PbMgSeTe (space group P63mc)
functional: PET-OMat-S (machine-learned potential)
mean atomic volume: 33 Å^3/atom

OsW2Te4 (space group P-1)
functional: r2SCAN meta-GGA
mean atomic volume: 26 Å^3/atom

B1 rubidium fluoride
functional: GGA-PBEsol
mean atomic volume: 22 Å^3/atom
experiment: volume = 22.43 Å³/atom (diffraction)

WV2Ge2 (space group P4/mbm)
functional: PET-OMat-S (machine-learned potential)
mean atomic volume: 15 Å^3/atom

Ti4Sc7N12 (space group P-1)
functional: GGA-PBEsol
mean atomic volume: 11 Å^3/atom

Ag3Sn4SiP6 (space group I-42m)
functional: r2SCAN meta-GGA
mean atomic volume: 22 Å^3/atom

Ge2STe (space group Amm2)
functional: rev-vdW-DF2
mean atomic volume: 24 Å^3/atom

TlSO2F (space group P21/m)
functional: SevenNet-0 (machine-learned potential)
mean atomic volume: 20 Å^3/atom

TiRu2O7 (space group P42/mnm)
functional: r2SCAN+rVV10
mean atomic volume: 11 Å^3/atom

NaEuP2O7 (space group P21/c)
functional: r2SCAN meta-GGA
mean atomic volume: 13 Å^3/atom

Nb2Sn2O7 (space group C2/m)
functional: HSE06 hybrid DFT
mean atomic volume: 14 Å^3/atom

PbFe2Ca3O9 (space group P-3m1)
functional: r2SCAN meta-GGA
mean atomic volume: 13 Å^3/atom

TlAcCl4 (space group Pnma)
functional: r2SCAN+rVV10
mean atomic volume: 28 Å^3/atom

Ag4Pd2Y (space group I4/mmm)
functional: r2SCAN meta-GGA
mean atomic volume: 18 Å^3/atom

CuIr (space group I4_1/amd)
functional: HSE06 hybrid DFT
mean atomic volume: 13 Å^3/atom

VNbIn2O8 (space group I-4)
functional: GGA-PBEsol
mean atomic volume: 11 Å^3/atom